Computed values

r2SCAN meta-GGA run on MnZnSb (space group P21/m, no. 11) finished: magnetization M = 0.00 Bohr magnetons per atom
r2SCAN meta-GGA run on Ga3O3(AsO4) (space group R3m, no. 160) finished: average electron effective mass = 0.31 m_e
r2SCAN meta-GGA run on Sr2LaMg (space group P4mm) finished: shear elastic modulus = 12.1 GPa, tensile modulus = 29.7 GPa, Poisson's ratio σ = 0.23, D_calc = 3.25 g/cm^3, bulk modulus under hydrostatic loading = 17.9 GPa, universal anisotropy index A^U = 0.38
HSE06 hybrid DFT run on α-cuprous aluminum tetrachloride, vacant chlorine site finished: (+/0) CTL above the VBM = 1.96 eV, (+/0) CTL below the CBM = 2.53 eV, (0/-) CTL above the VBM = 1.98 eV, (0/-) CTL below the CBM = 2.51 eV
r2SCAN+rVV10 with HSE06 band edges run on Cu2Al2Te3S (space group C2, no. 5), antisite aluminum on the copper sublattice (remark: further charges may be stable) finished: (2+/0) CTL above the VBM = 1.22 eV, (2+/0) CTL below the CBM = 0.84 eV, (0/2-) CTL above the VBM = 1.97 eV, (0/2-) CTL below the CBM = 0.09 eV
r2SCAN+rVV10 run on LiSn2Br6 (space group Pnnm) finished: Sn 5s partial density of states at the Fermi level per eV per Sn atom = 0.48, Sn 5p partial density of states at the Fermi level per eV per Sn atom = 0.043, Br 4p partial density of states at the Fermi level per eV per Br atom = 0.29
r2SCAN meta-GGA run on Cs2BaPuO6 (space group Fm-3m, no. 225) finished: Pu–O nearest-neighbor distance = 1.97 angstrom, Ba–O nearest-neighbor distance = 2.65 angstrom, Cs–O nearest-neighbor distance = 3.28 angstrom
r2SCAN meta-GGA run on LiZn(CO3)(OH) (space group Pmn21) finished: maximum phonon wavenumber = 3512 cm^-1, highest zone-centre LO frequency = 3512 cm^-1, average phonon wavenumber = 662 cm^-1, Debye temperature from the mean lattice vibrational frequency = 1271 K, largest phonon band gap = 1877 cm^-1, zero-point vibrational energy = 123.2 meV per atom
r2SCAN meta-GGA run on Cs4PdGe2O7 (space group P-1) finished: electron DOS effective mass = 4.1 m_e, Nc at 300 K = 2.1e+20 per cm³, energy offset of the second conduction band from the first = 0.64 eV, effective mass (holes) = 17 m_e, mh* (DOS) = 13 m_e, valence band effective density of states Nv at 300 K = 1.2e+21 per cm³
r2SCAN meta-GGA run on SrScRuO6 (space group P312, no. 149), evaluated at temperature T = 300 K (remark: metallic, and in good metals electrons carry most of the heat; the lattice part leaves out scattering by electrons, so may be too high) finished: κ_lat = 2.3 W/m·K, lattice thermal conductivity κl in the absence of isotopic disorder = 2.3 W/m·K, lattice contribution to the thermal conductivity with 100 nm grains = 1.9 W/m·K, phonon thermal diffusivity = 0.99 mm²/s, volumetric specific heat at constant volume = 2.29 MJ/(m³ K), specific-heat-weighted anharmonic phonon linewidth in percent of frequency = 3.9
r2SCAN+rVV10 run on Y4Bi2TeSe (space group P2/m) finished: occupied Te 5s band centre relative to EF = -12.96 eV, Te 5p electron count per atom (filled states) = 4.5, occupied Te 5p band centre relative to EF = -4.66 eV, Se 4p electron count per atom (filled states) = 4.7, occupied Se 4p band centre relative to EF = -5.01 eV
r2SCAN meta-GGA run on TiNb3C4 (space group Cmmm, no. 65) finished: atomic volume = 11.0 Å3/atom
r2SCAN+rVV10 run on Tl3Tb2SbSe6 (space group C2/m) finished: average electron effective mass = 0.23 m_e
r2SCAN and r2SCAN+rVV10 run on molybdenum diselenide (space group P-6m2, no. 187) finished: no = 3.931, nc = 2.409 [measured: MoSe2 (2H, P63/mmc): refractive index = 4.93 (at 590 nm, Kramers-Kronig reflectivity); MoSe2 (layered, uniaxial, P63/mmc): refractive index = 4.21 (at 1550 nm, in the basal plane, spectroscopic ellipsometry)]
r2SCAN meta-GGA run on CeMn4S8 (space group R-3m, no. 166) finished: Ce 5d partial density of states at the Fermi level per eV per Ce atom = 0.12, Ce 4f partial density of states at the Fermi level per eV per Ce atom = 0.81, Mn 3d partial density of states at the Fermi level per eV per Mn atom = 0.45, S 3p partial density of states at the Fermi level per eV per S atom = 0.32
r2SCAN+rVV10 run on Tl2ReI2Cl4 (space group C2/m, no. 12) finished: average electron effective mass = 6.00 m_e
MACE-MPA-0 (machine-learned potential) run on W2SiGe3 (space group C2) (remark: without LO-TO splitting) finished: ω_max(Γ) = 265 cm^-1
r2SCAN meta-GGA run on CaPd2SbH (space group Cmcm, no. 63) finished: average QTAIM atomic volume of Ca = 14.3 Å^3, average QTAIM atomic volume of Pd = 21.9 Å^3, average QTAIM atomic volume of Sb = 23.0 Å^3, average QTAIM atomic volume of H = 6.5 Å^3
r2SCAN meta-GGA run on Zr2PdAl3 (space group P63/mmc), Au substituting for Pd, 1 in 6 finished: cell parameter a = 5.355 angstrom, lattice parameter c = 8.377 angstrom, average distance from the dopant site to its 6 nearest neighbors = 2.662 angstrom, lattice volume change on a per-atom basis = 0.351 %
r2SCAN meta-GGA run on MgIr2Si2 (space group I4/mmm, no. 139) finished: resistivity × MFP, worst axis = 18.3 ×10⁻¹⁶ Ω m²
r2SCAN meta-GGA run on W2RhPt (space group P4/mmm) finished: C11 = 452 GPa, C12 = 307 GPa, C13 = 208 GPa, C33 = 529 GPa, C44 = 200 GPa, C66 = 305 GPa
HSE06+SOC run on Ba2OSe (space group P4/nmm, no. 129), conduction-band electrons finished: Seebeck coefficient S at T = 600 K and doping concentration 1e+18 cm⁻³ = -496 μV/K, Seebeck coefficient S at T = 600 K and doping concentration 1e+19 cm⁻³ = -301 μV/K, Seebeck coefficient S at T = 600 K and doping concentration 1e+20 cm⁻³ = -127 μV/K
r2SCAN+U and HSE06 run on CuFeCr4S8 (space group F-43m) finished: maximum longitudinal piezoelectric stress coefficient = 0.03 C/m2, maximum longitudinal piezoelectric strain coefficient = 0.3 pC/N, max. shear d coefficient = 0.6 pC/N, magnitude of the hydrostatic piezoelectric strain constant = 0.0 pC/N, largest longitudinal open-circuit electric field per unit uniaxial stress = 2.9 mV m/N, maximum k_t² = 0.0 %
DSH run on InAlPAs (space group R3m, no. 160), (0001) biaxial strain, ε = +1% finished: theoretical smallest direct gap = 2.013 eV
r2SCAN+rVV10 run on Eu3InP3 (space group Pnma, no. 62) finished: R at λ = 450 nm = 36 %, R at λ = 550 nm = 32 %, R at λ = 633 nm = 28 %, R at λ = 650 nm = 28 %
r2SCAN meta-GGA run on UFe2Al10 (space group Cmcm, no. 63) finished: Fe–Al nearest-neighbor distance = 2.50 angstrom, nearest-neighbour Al–Al distance = 2.56 angstrom, U–Al nearest-neighbor distance = 3.09 angstrom
HSE06+SOC run on Al(OH)2Cl·2H2O (space group C2/c), electrons finished: (PF/τ)_max (300 K) = 2.9 ×10¹⁰ W/(m K² s), (PF/τ)_max (600 K) = 8.1 ×10¹⁰ W/(m K² s), (PF/τ)_max (900 K) = 15 ×10¹⁰ W/(m K² s)
DFT-LDA run on UWB4 (space group Cmmm, no. 65), hafnium atom occupying a uranium lattice site, 1 out of 4 (remark: doubtful: it includes the strain energy of another functional's geometry) finished: substitutional energy = -0.47 eV
r2SCAN meta-GGA run on SrCu3Ga2 (space group P6/mmm, no. 191) finished: imaginary part of the dielectric constant due to interband transitions at 3 eV = 9.1, imaginary part of the dielectric constant due to interband transitions at 5 eV = 5.8
r2SCAN+rVV10 with HSE06 band edges run on ML MoSSe (S side down)/Au(110) interface (remark: this method failed a lab check: a barrier's change between two contacts, against spectra) finished: n-type Schottky barrier = 0.358 eV, p-type Schottky barrier = 1.589 eV
r2SCAN+rVV10 run on Fm-3m NbN(100) on P42/mnm MoO2(001) finished: ideal work of separation (W_sep) = 2.24 J/m^2, shortest distance across the interface = 1.99 angstrom, contact potential difference = -1.50 eV
r2SCAN+SOC run on KTl2SbCl6 (space group R3, no. 146) finished: VB spin splitting = 0.00 meV, energy separation of the spin-split conduction bands = 5 meV, conduction-band spin-splitting coefficient α = 0.11 eV Å